Simulation summary

Calculations on ZrHS [P4/nmm, tetragonal] with r2SCAN meta-GGA yield a volume of 14.4 Å³ per atom.
With DFT (PBEsol), we obtain for HgTi<sub>2</sub>Si<sub>2</sub>N<sub>5</sub> [R-3m, rhombohedral] a volume of 11.7 Å³ per atom.
Calculations on MgBeSe<sub>2</sub> [P3m1, trigonal] with DFT (PBEsol) yield a volume of 21.3 Å³ per atom.
With r2SCAN meta-GGA, we obtain for SnGeTe<sub>2</sub> [P4/mmm, tetragonal] a volume of 29.5 Å³ per atom.
Calculations on MnCuSb [F-43m, cubic] with r2SCAN meta-GGA yield a volume of 18.8 Å³ per atom.
With DFT (PBE), we obtain for HfTi<sub>2</sub>N<sub>3</sub> [P-3m1, trigonal] a volume of 10.4 Å³ per atom.
Calculations on antiperovskite Ca<sub>3</sub>NBi [Pm-3m, cubic] with DFT (PBE) yield a volume of 23.7 Å³ per atom. As measured, Ca3NBi (Pm-3m) has a volume of 23.36 Å³/atom (diffraction).
With r2SCAN meta-GGA, we obtain for luberoite (Pt<sub>5</sub>Se<sub>4</sub>) a volume of 18.8 Å³ per atom. In the lab, it shows a volume of 18.35 Å³/atom (diffraction).
With DFT (PBEsol), we obtain for antifluorite K2Se [Fm-3m] (at 3 GPa) a volume of 32.2 Å³ per atom. In experiments on K2Se (Fm-3m) at ambient pressure, the volume is 37.69 Å³/atom (diffraction).
Calculations on NbWSi<sub>4</sub> [P4/mmm, tetragonal] with PET-OMAD-S (machine-learned potential) yield a volume of 13.9 Å³ per atom.
Calculations on RbPF<sub>6</sub> [R-3, rhombohedral] with r²SCAN+rVV10 yield a volume of 13.5 Å³ per atom.
Calculations on Ba<sub>3</sub>V<sub>2</sub>S<sub>8</sub> [R-3m, rhombohedral] (NM calculation) with DFT (PBE) yield a volume of 26.6 Å³ per atom.
With r2SCAN meta-GGA, we obtain for BaSr<sub>2</sub>F<sub>6</sub> [P-3m1, trigonal] a volume of 17.4 Å³ per atom.
Calculations on NaAcTc2O6 [Cmcm] with r²SCAN+rVV10 yield a volume of 12.3 Å³ per atom.
Calculations on AcBiTe [P2<sub>1</sub>/m, monoclinic] with r²SCAN+rVV10 yield a volume of 35.3 Å³ per atom.
With r²SCAN+rVV10, we obtain for Ge<sub>2</sub>Si<sub>7</sub>Cl [R-3m, rhombohedral] a volume of 21.5 Å³ per atom.